Simulation summary

r2SCAN gives La6CuGa5 intermetallic (Cmmm, No. 65) an interband imaginary permittivity ε″ at 0.5 eV of 44, an interband imaginary permittivity ε″ at 0.75 eV of 28, an interband imaginary permittivity ε″ at 1 eV of 40, an interband imaginary permittivity ε″ at 1.25 eV of 43, an interband imaginary permittivity ε″ at 1.5 eV of 34 and an interband imaginary permittivity ε″ at 2 eV of 23.
r2SCAN gives BaMg2RhIn intermetallic (P4/mmm, No. 123) an unsigned quadrupole coupling constant (QCC) of Mg of 16.9 MHz, a highest zero-field quadrupole resonance frequency of the Mg nuclei of 5.03 MHz, a zz component of the Rh electric-field-gradient tensor in its principal axis system of -2.85 ×10²¹ V/m², an asymmetry parameter of the electric field gradient at Rh of 0.00, a zz component of the In electric-field-gradient tensor in its principal axis system of -28.4 ×10²¹ V/m² and an asymmetry parameter of the electric field gradient at In of 0.00.
r2SCAN with HSE06 band edges gives Pd_La in LaO6PdSb (P312, No. 149) a FWHM at 300 K of the luminescence from electron capture by a centre of charge 0 of 0.40 eV.
r2SCAN gives O migration by the vacancy mechanism in TiO2 (rutile, charge +2) (remark: In 72 sites r2SCAN's value is 1.66 eV, so it may not be converged with the cell's size; not checked against measurements) a hopping barrier ΔE_mig (single hop, 3rd shortest distance, d = 2.95 Å) of 1.88 eV.
r2SCAN+rVV10 gives PbSe2 (I4/mcm) a Δa/a (%) per 1% ΔV/V of 0.26 and a per cent change in c-axis length for a unit-cell volume change of 1 per cent of 0.47.
r2SCAN gives niobium monoboride (R-3m, No. 166) a cell volume per atom of 11.9 Å^3/atom. Experiment gives NbB (Cmcm) a volume of 11.39 Å³/atom (diffraction).
HSE06 gives barium holmium copper oxide (Ba2HoCu3O6) (P4/mmm, No. 123) (remark: 4f moments left out) a magnitude of the largest Cu magnetic moment within atomic spheres of 0.67 μ_B.
r2SCAN gives calcium selenite (P2_1/m, No. 11) a cell volume per atom of 13.8 Å^3/atom.
r2SCAN+rVV10 predicts that Ba6GeP2 (C2/m, No. 12) has a stiffness coefficient c11 of 34.9 GPa, a stiffness coefficient c12 of 12.9 GPa, a stiffness coefficient c13 of 14.7 GPa, a stiffness coefficient c22 of 32.1 GPa, a stiffness coefficient c23 of 15.4 GPa and a stiffness coefficient c33 of 31.4 GPa.
r2SCAN+U predicts that zinc manganite (I4_1/a, No. 88) has a max. atomic-sphere spin moment m_s of 3.33 μ_B, a mean spin splitting ⟨ΔE_s⟩ of the filled bands (topmost 1 eV) of 0.174 eV, an average spin splitting in the lowest 1 eV of unoccupied states of 0.13 eV and a min E(other magnetic orders) − min E(altermagnetic orders) of 3.7 meV per magnetic atom.
r2SCAN+rVV10 predicts that Ba2AlS4 (P-1) has a stiffness coefficient c24 of -0.2 GPa, a stiffness coefficient c25 of 0.1 GPa, a stiffness coefficient c26 of -0.8 GPa, a stiffness coefficient c34 of -10.1 GPa, a stiffness coefficient c35 of 1.4 GPa and a stiffness coefficient c36 of -0.2 GPa.
r2SCAN+DMFT at 600 K with a fixed double counting, paramagnetic predicts that titanium tin nitride (Ti3SnN) (Pm-3m, No. 221) (double counting: fixed, bands: r2scan, kelvin: 600) has a band gap of the paramagnetic state from DMFT of 0.0 eV, an effective mass enhancement from dynamical mean-field theory of 1.45, a γ per formula unit (DMFT) of 41.3 mJ/(mol K²) and a maximum persistent local moment μ_loc (one Cartesian component, paramagnetic DMFT) of 0.42 μ_B.